calcium indium oxide Ca3InO4 in Fm-3m by r²SCAN -> heat of formation -2.71 eV atom⁻¹
MgHfN2 in R-3m by r2SCAN + spin-orbit coupling -> undoped electrical conductivity over relaxation time at 900 K 0.00092 ×10¹⁸ per Ω m s
1T-PtS2 in P-3m1, +2.25% shear strain between [1-100] and [0001] by rVV10 (remark: without LO-TO splitting) -> highest Γ-point phonon frequency 319 cm-1 [experimental value: PtS2 (P-3m1): highest zone-centre phonon = 343 cm⁻¹ (film, Raman)]
Sc4NiPt2 intermetallic in R-3m by r²SCAN -> calculated band gap Eg 0.00 eV
erbium pyrogermanate (Er2Ge2O7), H_{i}, in the growth that favours it most by r2SCAN with HSE06 band edges -> defect formation enthalpy with the Fermi energy at midgap 0.44 eV
Ca2PdAu intermetallic in P21/m by r²SCAN -> average Bader charge of Ca 1.38 e, average Bader charge of Pd -1.36 e, average Bader charge of Au -1.39 e
YbAu2 intermetallic in Fd-3m by r2SCAN-L -> average volume per atom 21.0 Å3/atom [experimental value: YbAu2 (I4/mmm): volume = 19.54 Å³/atom (diffraction)]
NbHTeS in R3m by r2SCAN+rVV10 -> S NQCC (absolute value) 3.62 MHz, maximum sulfur nuclear quadrupole resonance (NQR) frequency 1.81 MHz
Zr2Ni9Zn intermetallic in P4/mmm by r²SCAN -> width of the energy range where the principal components of Re ε differ in sign 0.00 eV, mean imaginary dielectric constant ε₂ due to interband transitions at wavelengths of 800 to 2500 nm 36
montebrasite (LiAlPO5H), at 600 K by r²SCAN -> third-order force as a percentage of the second-order force for classical thermal displacements 21, percentage of the inverse lifetime of heat-carrying phonons due to four-phonon collisions 15, percentage contribution of tunneling to thermal conductivity 22
Pd3Au2Bi intermetallic in P-3m1 by r²SCAN -> average volume per atom 17.5 Å3/atom
potassium magnesium uranium oxide K2MgU3O11 in R-3c by r²SCAN -> ΔE_hull 0.0 meV per atom, E_coh 6.14 eV atom⁻¹, density 6.74 g/cm^3, E_form (SOC) -3.174 eV atom⁻¹
ZnS(110) [F-43m] with a Ru(10-11) [P63/mmc] overlayer by r2SCAN+rVV10 -> shortest interatomic distance across the interface 2.25 Å, interface dipole Δ 0.74 eV
gold gallium telluride AuGaTe2 in I-42d, on the lattice of AuInTe2 by PET-MAD-S 1.6+D3(BJ) (machine-learned potential) (remark: without LO-TO splitting) -> highest Γ-point phonon frequency 167 cm-1
Ba6Gd2W3O18 in R-3m by r²SCAN -> average spin moment per Gd atom including induced moments 7 μ_B
Cs2ZnZr2F12·6H2O in P21/c by r²SCAN -> heat of formation -2.30 eV atom⁻¹
LaPd intermetallic in Pnma by r²SCAN -> nearest-neighbour bond length d(La–Pd) 3.03 Å
rubidium tungsten chloride Rb3W2Cl9 in P63/mmc by r2SCAN+U+rVV10 -> dE_g/dP -141 meV/GPa, calculated derivative of the band gap with respect to ln V 2.56 eV, normalized volume derivative of the magnetic moment, (V/M)(dM/dV) 0.23, hydrostatic bulk modulus 18.2 GPa
PdPt3Ga2 intermetallic in Pmc21 by r²SCAN -> lightness in the CIE L*a*b* color space 81, color coordinate a* 0.00, color parameter b* 7, C* (CIELAB color) 7
LaAlTeO6 in P-6c2, temperature: 300 by r²SCAN -> phonon thermal conductivity along the c axis at room temperature from r2SCAN Boltzmann transport calculations 11.33 W/mK
francium potassium americium fluoride Fr2KAmF6 in Fm-3m by r2SCAN shifted to the HSE06 gap -> direct-transition absorption onset at α = 10 × 10⁴ cm⁻¹ 7.70 eV, direct absorption coefficient at 589 nm 0.00 per μm, ideal solar cell efficiency for a 0.5 μm thick absorber with direct absorption only 0.1 %
Y6GaTe5 in C2/m by r2SCAN+rVV10 -> DOS(EF) 0.43 per eV per atom
hafnium platinum silicide Hf3Pt4Si4 in Immm by r²SCAN -> heat of formation -1.01 eV atom⁻¹
K3SbO4 in P2/c by r²SCAN -> nearest-neighbour bond length d(Sb–O) 1.95 Å, nearest-neighbour bond length d(K–O) 2.51 Å